DFT results

Task: estimate the PBEsol result for CaPdP2O6 (R3).
Answer: calculated direct band gap 1.057 eV

Q: What does HSE06 give for AuAlS2 (P63/mmc)?
A: The calculated direct band gap is 2.720 eV.

In the lab, bulk ZnO (wurtzite, P63mc) shows a band gap of 3.38 eV.
Q: What does HSEsol give for the zinc monoxide (001) surface (Pbca) (8.4 Å thick film)?
A: The calculated direct band gap is 2.749 eV.

Task: estimate the mBJ result for Ba2GaNbO6 (Fm-3m).
Answer: calculated direct band gap 4.056 eV

Task: estimate the AM05 result for strontium aluminum niobate (Fm-3m) (biaxial ε_∥ = -1.5%, (001) plane).
Answer: calculated direct band gap 3.018 eV

Q: What does LDA give for HfSSe (C2/m)?
A: The calculated direct band gap is 0.679 eV.

Q: What does GW (G0W0 from r²SCAN) give for Cd3ZnS2Te2 (Pmm2)?
A: The calculated direct band gap is 1.470 eV.

Task: estimate the HSE06 result for CsAlSe3 (Cc).
Answer: calculated direct band gap 2.951 eV

Experiment gives InGaO3 (β-Ga2O3 type, C2/m) a band gap of 3.3 eV (approximate).
Task: estimate the r²SCAN+D3(BJ) result for InGaO3 (Cmc21).
Answer: calculated direct band gap 2.222 eV

Task: estimate the evGW0@r²SCAN result for Hg2Be3Se3Te2 (Cm).
Answer: calculated direct band gap 1.592 eV

Q: What does HSE06 give for CuAgGa2S3Te (Cm)?
A: The calculated direct band gap is 1.167 eV.

Task: estimate the HSE06 result for YSc2InN4 (P4/mmm) (biaxial ε_∥ = -1%, (001) plane).
Answer: calculated direct band gap 1.532 eV

Q: What does MN15 give for YSCl (Pmmn)?
A: The calculated direct band gap is 5.430 eV.

Task: estimate the r²SCAN result for Na2SrSe2 (P-3m1) (biaxial ε_∥ = +2%, (11-20) plane).
Answer: calculated direct band gap 2.879 eV

In the lab, ScNbO4 (P2/c) shows a band gap of 4.8 eV (monoclinic wolframite-type, powder, UV-vis diffuse reflectance).
Task: estimate the HSE06 result for wolframite-type scandium orthoniobate (P2/c).
Answer: calculated direct band gap 5.227 eV

Q: What does evGW@r²SCAN give for Ge3Si3N8 (R3) (+3% uniaxial strain parallel to [0001])?
A: The calculated direct band gap is 5.317 eV.

Task: estimate the HSE06 result for LiAg2SbS4 (I-4) (+1% uniaxial strain along [110], other dimensions held).
Answer: calculated direct band gap 1.972 eV, energy relative to the unstrained structure 0.470 meV per atom and uniaxial stress σ (positive in tension) 0.646 GPa

Q: What does HSEsol give for CsGaSe2-mC16 (keeping the CsAlSe2 lattice)?
A: The calculated direct band gap is 3.449 eV.

Task: estimate the HSE06@PBE result for the In2AlSb3 (010) surface (Imm2) (13.6 Å thick film).
Answer: calculated direct band gap 1.325 eV

Q: What does DD-r²SCANH give for Cs3RbBr4 (Cmmm)?
A: The calculated direct band gap is 7.414 eV.

Task: estimate the GW (G0W0 from r²SCAN) result for Ca2Al2Se5 (P-3m1).
Answer: calculated direct band gap 2.403 eV

Q: What does HSE06 give for BaSr2As2 (P-3m1)?
A: The calculated direct band gap is 2.152 eV.

When ZnTiO3 (R-3) is measured, the band gap is 3.06 eV.
Task: estimate the HSE06 result for ilmenite-type ZnTiO3 (R-3).
Answer: calculated direct band gap 4.860 eV and hole effective mass (harmonic mean over directions) 1.347 m₀

Task: estimate the HSE06 result for Sr2BN2Br (R-3m).
Answer: calculated direct band gap 3.876 eV

Task: estimate the WC result for YAgSn2S4 (P2/m).
Answer: calculated direct band gap 0.755 eV

Q: What does HSE06 give for double perovskite Ba2CdWO6?
A: The calculated direct band gap is 4.800 eV.

Q: What does DD-RSH-CAM+SOC give for Y3NbO7 (Cmcm)?
A: The calculated direct band gap is 5.613 eV.

Task: estimate the HSE06 result for Pb3Hg2S4Te (R3m).
Answer: calculated direct band gap 0.960 eV

Task: estimate the HSE06 result for MgCd3SeTe3 (P3m1) (biaxial ε_∥ = -3.6%, (0001) plane).
Answer: calculated direct band gap 1.333 eV, median of the energy distribution of optical transitions 5.686 eV, energy relative to the unstrained structure 21.30 meV per atom and ⟨σ_∥⟩ (tension positive) -2.821 GPa

Task: estimate the evGW@r²SCAN result for Ba3ZnP2O (P4/mmm) (external pressure of 4.5 GPa).
Answer: calculated direct band gap 1.296 eV

Task: estimate the DSH result for Sc3InN4 (Cmmm) (+4.5% biaxial strain in (001), no Poisson relaxation).
Answer: calculated direct band gap 1.910 eV

Q: What does PBEsol give for Rb4Li2BiSb (Amm2) (+1.5% uniaxial strain parallel to [001])?
A: The calculated direct band gap is 0.703 eV.